DFT results

Q: What does PBEsol give for wurtzite MgSe?
A: The frequency of the lowest Γ-point optical mode (negative values denote imaginary frequencies) is 53.81 1/cm, the average κL at 300 K is 16.52 W m-1 K-1, the lattice thermal conductivity perpendicular to the c axis at 300 K is 15.34 W m-1 K-1, the phonon thermal conductivity along the c-axis at 300 K is 18.89 W m-1 K-1 and the isotopically pure lattice thermal conductivity κ_pure at 300 K, averaged over x, y and z is 17.66 W m-1 K-1.

Q: What does r²SCAN+U give for Ra3BaCo4O12 (Pmm2) (remark: the crystal is unstable)?
A: The energy required to liberate one O2 molecule is 2.51 eV per molecule.

Q: What does PBEsol give for H-phase Ti2AlC?
A: The electron-phonon resistivity at 300 K is 11.3 μΩ cm.
Measurements on it find a resistivity of 36 μΩ cm (295 K).

Task: estimate the PBE result for the Nb2Ni3Pt10 (001) surface (C2/m) (NM calculation).
Answer: work function Φ 5.31 eV

Task: estimate the PET-OMAD, anharmonic (SCPH), at 300 K (on a structure that the potential relaxed and DFT didn't) result for Cs2NaBiO4 (I-4) (temperature: 300).
Answer: volume at 300 K from SCPH with a machine-learned potential 22.81 Å3/atom

Task: estimate the the learned potential PET-OMATPES, at its own relaxed structure and not DFT's result for Ba2MnPtO6 (Fm-3m).
Answer: relaxed volume (MLIP only) 12.64 Å3/atom, ΔEf (MLIP-only relaxation) -2.067 eV/atom and energy above hull after MLIP-only relaxation 99 meV/atom

Q: What does PBEsol give for LiScS2 (R-3m) (+2.25% strain applied along the [1-100] axis)?
A: The isotropic aggregate VP is 6.261 km/s, the vt (polycrystal) is 3.744 km/s and the ΘD (elastic) is 475.4 K.

Task: estimate the r²SCAN+U result for CoAsO4 (Pmn21).
Answer: E_form -1.20 eV/atom

Q: What does PBE give for BaSeO3 (P21/m)?
A: The calculated minimum direct band gap is 3.92 eV.

Q: What does r²SCAN+rVV10 give for Ba2IrPtBr (P-6m2)?
A: The volume per atom is 30.2 Å3/atom.

Task: estimate the r²SCAN+rVV10 result for Ba4BiS5 (I4/m).
Answer: net spin moment 0.02 μ_B/atom

Task: estimate the PBE result for KScSi2O6 (C2/c).
Answer: density ρ 3.15 g cm⁻³, energy relative to competing phases -3 meV/atom and E_coh per atom 6.16 eV/atom

Q: What does r2SCAN give for Li2O2 (C2/c)?
A: The calculated minimum direct band gap is 4.07 eV.
When Li2O2 (P63/mmc) is measured, the optical gap is 3.0 eV (powder, 295 K, UV/Vis diffuse reflectance).

Q: What does r²SCAN+U give for Ni2InSbO6 (R3)?
A: The closest approach in energy of the top valence band to the next lower band around the VBM is 0.00 eV, the hole effective mass in the lightest direction is 7.27 m_0, the hole effective mass in the heaviest direction is 9.28 m_0 and the vertical energy spacing from the valence band edge to the next band below is 0.40 eV.

Task: estimate the PBEsol+D3 result for a two-dimensional crystal of Al2SeS (R3m) (1L).
Answer: energy of cleavage 0.28 J/m2

Task: estimate the PBE+D3 result for AuSbTe2 (R3m) (-3% biaxial strain in the (11-20) plane).
Answer: calculated electronic band gap 0.00 eV